{"formula": "LiPtAs", "sg": "No. 194", "xc": "r2SCAN", "computed bandgap [eV]": 0.00}
{"formula": "half-Heusler YPtSb", "expt.": "band gap = 0.16 eV (high-temperature resistivity)", "xc": "PBEsol", "computed bandgap [eV]": 0.36}
{"formula": "SnTe₂", "sg": "No. 164", "xc": "vdW-DF-cx", "remark": "without LO-TO splitting", "maximum zone-center phonon frequency (no LO-TO splitting) [cm-1]": 146}
{"formula": "Pb₂SnF₆", "sg": "No. 44", "xc": "PBE", "atomic volume [Å^3/atom]": 17.9}
{"formula": "Si with 25% Ge, doped with 10^20.44 cm⁻³ Ga, grown at 900 °C", "xc": "r2SCAN", "log₁₀ of the free-hole density nh in cm⁻³": 20.44, "log10 of the solubility limit in cm⁻³": 20.44, "supersaturation in energy terms [eV]": 0.00227}
{"formula": "Lu₂SbI₂", "sg": "No. 164", "xc": "r2SCAN+rVV10", "atomic volume [Å^3/atom]": 32.5}
{"formula": "NaPa2TaO8", "sg": "C2", "xc": "r2SCAN+rVV10", "ρ [g/cc]": 8.94, "E_coh per atom [eV per atom]": 7.24}
{"formula": "TlSnF₇", "sg": "No. 146", "xc": "HSE06", "computed direct band gap [eV]": 3.63}
{"formula": "RbInSe₂", "sg": "No. 166", "xc": "r2SCAN+rVV10", "ρ [g/cc]": 5.25, "decomposition energy (negative if stable) [meV per atom]": 72, "E_coh per atom [eV per atom]": 3.26}
{"formula": "HfIr₂Sn₂Sb", "sg": "No. 160", "xc": "r2SCAN", "formation energy per atom [eV per atom]": -0.60}
{"formula": "Cs₂MnCrS₄", "sg": "No. 5", "xc": "r2SCAN", "magnetic moment per atom [μB per atom]": 0.38}
{"formula": "Ca₂MgWO₆", "sg": "No. 87", "xc": "HSE06", "formation energy per atom [eV per atom]": -2.77}